First-principles data

| Formula | Space group | System | Functional | V/N [A^3/atom] | measured |
|---|---|---|---|---|---|
| ordered In₀.₅Ga₀.₅As | P3m1 | 1 + 1 superlattice | DFT (PBEsol) | 25.4 | - |
| CrAs | Pnma | - | rev-vdW-DF2 | 15.1 | volume 15.57 Å³/atom (diffraction) |
| kesterite Ag₂ZnSnTe₄ | - | - | r2SCAN+rVV10 | 31.6 | - |
| C₁₅H₁₃NO₅S | P1̄ | - | r2SCAN+rVV10 | 9.6 | - |